## barium silver tin sulfide BaAg2SnS4 [I222, No. 23], element: Ba
PBEsol, harmonic, at constant volume results
harmonic heat capacity at 298 K by PBEsol: 187.2 J/(mol K)

## cesium selenide Cs2Se [Fm-3m, No. 225]
a learned potential, harmonic, at constant volume, on a structure that the potential relaxed and DFT didn't results
harmonic heat capacity at 298 K by a learned potential: 74.1 J/(mol K)
lab value: Cs2Se (phase not stated): heat capacity = 76 J/(mol K) (powder, 298.15 K, from fit to data measured from 310 K, differential scanning calorimetry)

## sodium aluminum fluoride NaAlF4 [P21/m, No. 11]
a learned potential, harmonic, on a structure that the potential relaxed and DFT didn't results
ratio of the lowest phonon gap's upper edge to its lower (1 if there is no gap) by a learned potential: 1.05
zero-point energy by a learned potential: 61.4 meV per atom
vibrational entropy at 298 K by a learned potential: 126.6 J/(mol K)

## thallium uranium vanadium oxide TlUVO6 [P21/c, No. 14]
PET-OMat, harmonic, at constant volume, on a structure that the potential relaxed and DFT didn't results
harmonic heat capacity at 298 K by a learned potential: 178.2 J/(mol K)

## TiNi2Sn [Fm-3m], at 6 GPa
DFT-PBEsol results
lowest optical phonon at the zone centre (negative if imaginary): 130.8 cm⁻¹
mean linear thermal expansion coefficient at 300 K: 13.65 10⁻⁶/K
mean Grüneisen parameter at 300 K: 2.769
heat capacity at constant pressure at 300 K: 98.92 J/(mol K)
entropy at 298.15 K: 142.32 J/(mol K)
lab value: TiNi2Sn (cubic full Heusler, Fm-3m) at ambient pressure: linear thermal expansion coefficient = 13.3 10⁻⁶/K (295 K, dilatometry)

## sodium holmium oxide NaHoO2 [R-3m, No. 166]
PBEsol, quasi-harmonic to first order, at constant pressure results
heat capacity at constant pressure at 300 K by PBEsol: 87.2 J/(mol K)

## Au [Fm-3m], at 6 GPa
PET-OMAD-S (machine-learned potential) results
mean linear thermal expansion coefficient at 300 K: 13.25 10⁻⁶/K
mean Grüneisen parameter at 300 K: 3.161
heat capacity at constant pressure at 300 K: 25.35 J/(mol K)
entropy at 298.15 K: 45.90 J/(mol K)
lab value: Au (Fm-3m) at ambient pressure: linear thermal expansion coefficient = 14.2 10⁻⁶/K (annealed), Grüneisen parameter = 2.97; Au (fcc, Fm-3m) at ambient pressure: heat capacity = 25.4 J/(mol K), standard entropy = 47.4 J/(mol K) (298 K)

## YPdSn intermetallic [Pnma, No. 62]
a learned potential, quasi-harmonic to first order, at constant pressure, on a structure that the potential relaxed and DFT didn't results
heat capacity at constant pressure at 300 K by a learned potential: 73.5 J/(mol K)

## rubidium nickel selenide RbNi2Se2 [I4/mmm, No. 139], double counting: fixed, kelvin: 600
PBEsol+DMFT at 600 K with a fixed double counting results
magnetic ions' share of the states at the poorer edge of the gap by DMFT, taken as 0 if there is no gap or a wide band sets it: 0.0 %
electronic heat capacity coefficient by DMFT: 29.0 mJ/(mol K²)

## IrPSe [P213]
r2SCAN+rVV10, harmonic results
ratio of the lowest phonon gap's upper edge to its lower (1 if there is no gap) by r2SCAN: 1.04
zero-point energy by r2SCAN: 47.8 meV per atom
vibrational entropy at 298 K by r2SCAN: 72.0 J/(mol K)

## inverse perovskite Sc3InC
PET-OMAD-S (machine-learned potential) results
lowest optical phonon at the zone centre (negative if imaginary): 138.0 cm⁻¹
mean linear thermal expansion coefficient at 300 K: 7.667 10⁻⁶/K
mean Grüneisen parameter at 300 K: 1.152
heat capacity at constant pressure at 300 K: 109.90 J/(mol K)
entropy at 298.15 K: 133.00 J/(mol K)

## zinc cadmium telluride Zn3CdTe4 [P-43m, No. 215]
DFT-PBEsol results
mean linear thermal expansion coefficient at 300 K: 7.628 10⁻⁶/K
mean Grüneisen parameter at 300 K: 0.818
heat capacity at constant pressure at 300 K: 194.00 J/(mol K)
entropy at 298.15 K: 340.24 J/(mol K)

## rock-salt NaCl, at 2 gigapascals
DFT-PBEsol results
mean linear thermal expansion coefficient at 300 K: 26.85 10⁻⁶/K
mean Grüneisen parameter at 300 K: 1.502
heat capacity at constant pressure at 300 K: 48.98 J/(mol K)
entropy at 298.15 K: 66.68 J/(mol K)
lab value: NaCl (Fm-3m) at ambient pressure: Grüneisen parameter = 1.63 (derived from expansion, compressibility and heat capacity), heat capacity = 50.8 J/(mol K) (293 K); NaCl (halite, Fm-3m) at ambient pressure: linear thermal expansion coefficient = 40 10⁻⁶/K (273 to 373 K), standard entropy = 72.1 J/(mol K) (298.15 K)

## strontium lead molybdenum oxide SrPbMo2O8 [I-4, No. 82]
DFT-PBEsol results
mean electronic relative permittivity: 4.589
mean linear thermal expansion coefficient at 300 K: 13.91 10⁻⁶/K
mean Grüneisen parameter at 300 K: 1.372
heat capacity at constant pressure at 300 K: 237.2 J/(mol K)
entropy at 298.15 K: 295.4 J/(mol K)
long-wavelength refractive index (mean over directions): 2.142

## Mg4Se3S [Pm-3m, No. 221]
PET-OMAD-S (machine-learned potential) results
mean linear thermal expansion coefficient at 300 K: 17.37 10⁻⁶/K
mean Grüneisen parameter at 300 K: 1.751
heat capacity at constant pressure at 300 K: 192.16 J/(mol K)
entropy at 298.15 K: 256.16 J/(mol K)

## LaGa2 [P6/mmm]
r2SCAN with the coupling to phonons results
Sommerfeld coefficient γ in r2SCAN: 5.43 mJ/(mol K²)
lab value: Sommerfeld coefficient = 5.1 mJ/(mol K²) (specific heat)

## yttrium silver antimonide YAgSb2 [P4/nmm, No. 129]
DFT-PBEsol results
lowest optical phonon at the zone centre (negative if imaginary): 59.33 cm⁻¹
mean linear thermal expansion coefficient at 300 K: 14.49 10⁻⁶/K
mean Grüneisen parameter at 300 K: 1.850
heat capacity at constant pressure at 300 K: 100.24 J/(mol K)
entropy at 298.15 K: 170.32 J/(mol K)

## reidite (ZrSiO4) [I41/a, No. 88]
DFT-PBEsol results
lowest optical phonon at the zone centre (negative if imaginary): 198.5 cm⁻¹
mean linear thermal expansion coefficient at 300 K: 4.339 10⁻⁶/K
mean Grüneisen parameter at 300 K: 1.110
heat capacity at constant pressure at 300 K: 100.32 J/(mol K)
entropy at 298.15 K: 79.32 J/(mol K)
lab value: ZrSiO4 (zircon, I41/amd): linear thermal expansion coefficient = 4.5 10⁻⁶/K (298 to 623 K), Grüneisen parameter = 0.89 (from thermal expansion, bulk modulus and specific heat, from elastic constants), heat capacity = 98.4 J/(mol K) (298 K), standard entropy = 84 J/(mol K) (298 K)

## hcp Sc [P63/mmc, No. 194], at 6 gigapascals
PET-OMAD-S (machine-learned potential) results
lowest optical phonon at the zone centre (negative if imaginary): 140.6 cm⁻¹
mean linear thermal expansion coefficient at 300 K: 9.421 10⁻⁶/K
mean Grüneisen parameter at 300 K: 1.010
heat capacity at constant pressure at 300 K: 23.74 J/(mol K)
entropy at 298.15 K: 32.04 J/(mol K)
lab value: Sc (hcp, P63/mmc) at ambient pressure: Grüneisen parameter = 1.17 (lattice part, thermal expansion and heat capacity); Sc (hexagonal, P63/mmc) at ambient pressure: heat capacity = 25.52 J/(mol K); Sc (α, P63/mmc) at ambient pressure: standard entropy = 8.28 cal/(mol K) (298 K); Sc (α, close-packed hexagonal, P63/mmc) at ambient pressure: linear thermal expansion coefficient = 10.2 10⁻⁶/K (polycrystal, 297 K)

## pyrite-type RuTe2, element: Te
r2SCAN+rVV10, harmonic results
ratio of the lowest phonon gap's upper edge to its lower (1 if there is no gap) by r2SCAN: 1
zero-point energy by r2SCAN: 31.2 meV per atom
vibrational entropy at 298 K by r2SCAN: 96.6 J/(mol K)
mean frequency of Te's vibrations by r2SCAN: 155 cm⁻¹
mean force constant of Te by r2SCAN: 195 N/m
root-mean-square displacement of Te along one axis at 0 K by r2SCAN: 0.0309 Å
lab value: standard entropy = 94.95 J/(mol K) (powder, 298.15 K, adiabatic calorimetry)

## antiperovskite Ca3NBi [Pm-3m, No. 221]
DFT-PBEsol results
mean linear thermal expansion coefficient at 300 K: 13.18 10⁻⁶/K
mean Grüneisen parameter at 300 K: 1.406
heat capacity at constant pressure at 300 K: 116.05 J/(mol K)
entropy at 298.15 K: 158.50 J/(mol K)

## TaNiB2 [Pnma], element: Ni
r2SCAN, harmonic, at constant volume results
harmonic heat capacity at 298 K by r2SCAN: 72.0 J/(mol K)

## tin silicide Sn7Si [P-43m, No. 215]
PET-OMAD-S (machine-learned potential) results
heat capacity at constant pressure at 300 K: 191.12 J/(mol K)
entropy at 298.15 K: 340.96 J/(mol K)

## indium aluminum phosphide In2AlP3 [I-4m2, No. 119]
DFT-PBEsol results
lowest optical phonon at the zone centre (negative if imaginary): 63.29 cm⁻¹
mean linear thermal expansion coefficient at 300 K: 3.944 10⁻⁶/K
mean Grüneisen parameter at 300 K: 0.557
heat capacity at constant pressure at 300 K: 132.30 J/(mol K)
entropy at 298.15 K: 171.48 J/(mol K)

## YFe4Pt2 intermetallic [P42/mnm, No. 136]
PBEsol, harmonic, at constant volume results
harmonic heat capacity at 298 K by PBEsol: 165.2 J/(mol K)

## lithium beryllium arsenide LiBeAs [P4/nmm, No. 129], temperature: 300
PET-OMAD, anharmonic (SCPH), at 300 K, on a structure that the potential relaxed and DFT didn't results
volume at 300 K by SCPH in a learned potential: 14.45 Å³ per atom
vibrational entropy at 300 K by SCPH in a learned potential: 67.8 J/(mol K)
lab value: volume = 14.57 Å³/atom (diffraction)

## ThHgAsP [P3m1, No. 156]
PBEsol, harmonic, at constant volume results
harmonic heat capacity at 298 K by PBEsol: 95.2 J/(mol K)

## LiLa2PO6 [C2, No. 5]
a learned potential, harmonic, at constant volume, on a structure that the potential relaxed and DFT didn't results
harmonic heat capacity at 298 K by a learned potential: 177 J/(mol K)

## HfGeTe [P4/nmm, No. 129], element: Te
PBEsol, harmonic, at constant volume results
harmonic heat capacity at 298 K by PBEsol: 71.7 J/(mol K)

## HfV2 [I41/amd], double counting: fixed, kelvin: 600
PBEsol+DMFT at 600 K with a fixed double counting, paramagnetic results
paramagnet's gap by DMFT: 0.0 eV
mass enhancement by DMFT: 1.3
electronic heat capacity coefficient γ by DMFT, per formula unit: 21.4 mJ/(mol K²)
paramagnet's largest lasting local moment along one axis by DMFT: 0.4 μB
largest instantaneous local moment along one axis by DMFT: 1.95 μB
lab value: HfV2 (C15 Laves (MgCu2 type), Fd-3m): band gap = 0 eV (a metal, no gap); HfV2 (Laves phase, Fd-3m): Sommerfeld coefficient = 65.1 mJ/(mol K²)

## CsCl-type CsBr [Pm-3m]
DFT-PBEsol results
mean linear thermal expansion coefficient at 300 K: 49.94 10⁻⁶/K
mean Grüneisen parameter at 300 K: 2.220
heat capacity at constant pressure at 300 K: 54.46 J/(mol K)
entropy at 298.15 K: 114.20 J/(mol K)
lab value: linear thermal expansion coefficient = 48 10⁻⁶/K (cubic, single crystal), Grüneisen parameter = 2.026 (CsCl structure, 300 K), heat capacity = 51.8 J/(mol K) (298 K), standard entropy = 117 J/(mol K) (298 K)

## barium cobalt oxide BaCoO3 [P63/mmc, No. 194], double counting: following, kelvin: 600
PBEsol+DMFT at 600 K results
magnetic ions' share of the states at the poorer edge of the gap by DMFT, taken as 0 if there is no gap or a wide band sets it: 0.0 %
electronic heat capacity coefficient by DMFT: 48.5 mJ/(mol K²)